How well do first-principles methods describe rutile CoF2?

Cohesive energy
- calculated, r2SCAN+rVV10: 4.51 eV/atom
- calculated, r2SCAN: 4.41 eV/atom
- calculated, RPA, on the r2SCAN+U structure: 4.1 eV/atom
- experiment: 4.37 eV per atom (heats of formation)

Volume
- calculated, HSE06: 11.8 Å³/atom
- calculated, PBEsol+U: 11.63 Å³/atom
- calculated, PBEsol: 11.34 Å³/atom
- calculated, optB88-vdW: 11.75 Å³/atom
- calculated, AM05: 11.39 Å³/atom
- calculated, r2SCAN+rVV10: 11.42 Å³/atom
- calculated, RPBE: 12.65 Å³/atom
- calculated, PBE: 12.02 Å³/atom
- calculated, LDA: 10.59 Å³/atom
- calculated, r2SCAN: 11.54 Å³/atom
- calculated, rVV10: 11.92 Å³/atom
- calculated, CHGNet 0.3.0 (machine-learned potential): 12.1 Å³/atom
- calculated, PBE0: 11.79 Å³/atom
- calculated, SevenNet-l3i5 (machine-learned potential): 12.15 Å³/atom
- experiment: 11.68 Å³/atom (diffraction)
- experiment: 11.69 Å³/atom (diffraction)
- experiment: 11.68 Å³/atom (diffraction)

Lattice constant c
- calculated, AM05: 3.135 Å
- calculated, HSEsol: 3.15 Å
- calculated, PBEsol: 3.184 Å
- calculated, LDA: 2.789 Å
- calculated, rVV10: 3.232 Å
- calculated, optB86b-vdW: 3.198 Å
- calculated, vdW-DF2: 3.28 Å
- calculated, rev-vdW-DF2: 3.202 Å
- calculated, r2SCAN: 3.186 Å
- calculated, PBE: 3.213 Å
- calculated, HSE06: 3.187 Å
- calculated, r2SCAN0: 3.168 Å
- calculated, vdW-DF-cx: 3.207 Å
- calculated, PBE0: 3.185 Å
- experiment: 3.18 Å (rutile)
- experiment: 3.179 Å (rutile)
- experiment: 3.182 Å (rutile, 300 K)

Bulk modulus
- calculated, PBEsol: 117.8 GPa
- calculated, r2SCAN: 119 GPa
- calculated, BEEF-vdW: 92.8 GPa
- calculated, RPBE: 84.8 GPa
- calculated, PBE+U: 97.5 GPa
- calculated, PBE0: 109 GPa
- calculated, vdW-DF-cx: 110 GPa
- calculated, HSEsol: 121 GPa
- calculated, r2SCAN+U, Reuss's bound at 300 K: 109 GPa
- calculated, PBE: 103.5 GPa
- calculated, HSE06: 108 GPa
- calculated, RPA, on the r2SCAN+U structure: 113 GPa
- calculated, BLYP: 96.4 GPa
- calculated, rev-vdW-DF2: 110 GPa
- experiment: 108.7 GPa
- experiment: 102 GPa
- experiment: 104 GPa (at room temperature, by x-ray diffraction under pressure)

Electronic dielectric constant
- calculated, r2SCAN+U and HSE06: 2.41
- calculated, r2SCAN+U shifted to the HSE06 gap: 2.38
- calculated, HSE06: 2.41
- experiment: 2.25 (rutile, single crystal, in the basal plane, 300 K, infrared reflectivity)

Formation energy
- calculated, LDA: -1.738 eV/atom
- calculated, r2SCAN+rVV10: -2.26 eV/atom
- calculated, optB86b-vdW: -1.788 eV/atom
- calculated, revPBE: -1.655 eV/atom
- calculated, PBE0: -2.535 eV/atom
- calculated, optB88-vdW: -1.906 eV/atom
- calculated, rVV10: -1.905 eV/atom
- calculated, r2SCANh: -2.512 eV/atom
- calculated, BEEF-vdW, with its ensemble's spread: -1.91 eV/atom
- calculated, PBE: -1.725 eV/atom
- calculated, r2SCAN: -2.245 eV/atom
- calculated, HSE06: -2.524 eV/atom
- calculated, HSEsol: -2.469 eV/atom
- calculated, PBEsol: -1.626 eV/atom
- experiment: -159 kcal/mol, or -2.3 eV/atom (formation enthalpy, single crystal, 298 K)
- experiment: -692 kJ/mol, or -2.391 eV/atom (formation enthalpy, single crystal, 298 K)

Density
- calculated, r2SCAN+rVV10: 4.7 g/cm³
- calculated, r2SCAN+U: 4.59 g/cm³
- calculated, r2SCAN: 4.647 g/cm³
- calculated, PBE: 4.485 g/cm³
- calculated, HSE06: 4.54 g/cm³
- calculated, PBEsol: 4.72 g/cm³
- experiment: 4.46 g/cm³ (298 K)

Curie-Weiss temperature
- calculated, r2SCAN+rVV10 fit to orders: -75 K
- calculated, r2SCAN+U fit to orders: -55 K
- calculated, r2SCAN+U: -55 K
- experiment: -52.7 K (rutile, magnetic susceptibility)
- experiment: -48 K
- experiment: -50 K (rutile, Curie-Weiss fit above about 50 K)

Néel temperature
- calculated, r2SCAN+rVV10 fit to orders, Monte Carlo: 32 K
- calculated, r2SCAN+U fit to orders, Monte Carlo: 28 K
- calculated, r2SCAN+U: 28 K
- experiment: 38 K (rutile, approximate)
- experiment: 37.7 K (specific heat anomaly)
- experiment: 37 K (rutile)

Poisson's ratio
- calculated, PBE: 0.356
- calculated, PBEsol: 0.36
- calculated, vdW-DF3-opt2: 0.361
- calculated, rVV10: 0.366
- calculated, r2SCAN+U: 0.376
- calculated, B3LYP: 0.353
- calculated, PBE0: 0.371
- calculated, BEEF-vdW: 0.348
- calculated, BLYP: 0.35
- calculated, r2SCAN: 0.362
- calculated, HSE06: 0.37
- calculated, SevenNet-l3i5 (machine-learned potential): 0.375
- calculated, MS2: 0.376
- calculated, revPBE: 0.383
- experiment: 0.347 (rutile, 298 K, Hill average from single-crystal elastic constants, ultrasonic pulse)